Simulation summary

The point defect Si(Al) in InAl2As3 in Cc (Wyckoff site 4a, x = 0.0, y = 0.42, z = 1) was studied in r²SCAN+rVV10 with HSE06 band edges (remark: further charges may be stable), where its (1+/1−) thermodynamic transition level above the valence band edge equals 2.00 eV and its (1+/1−) thermodynamic transition level below the conduction band edge equals 0.03 eV.
Within r²SCAN, FeGeOSe in P2_12_12_1 is found to have a d_NN(Ge–O) of 1.83 Å, a d_NN(Fe–O) of 1.93 Å and a d_NN(Ge–Se) of 2.56 Å.
Experimentally, bulk GeO2 (rutile, P42/mnm) has a band gap of 4.68 eV (10 K, optical absorption). Within r²SCAN, a (001) slab of GeO2 in C2/m (15.1 Å thick film) is found to have a calculated lowest direct band-gap energy E_dir of 3.331 eV.
Within r²SCAN+rVV10, RbAgHfTe3 in P2_1/m is found to have an effective mass of holes in the b direction of 0.18 mₑ, a hole mass 2° off [101] of 0.81 mₑ and a hole mass 14° off [10−1] of 5.1 mₑ.